Computed values

| compound | functional | mean atomic volume [Å³ per atom] | expt. |
|---|---|---|---|
| α-palladous chloride | r²SCAN+rVV10 | 22.4 | volume = 23.33 Å³/atom (diffraction) |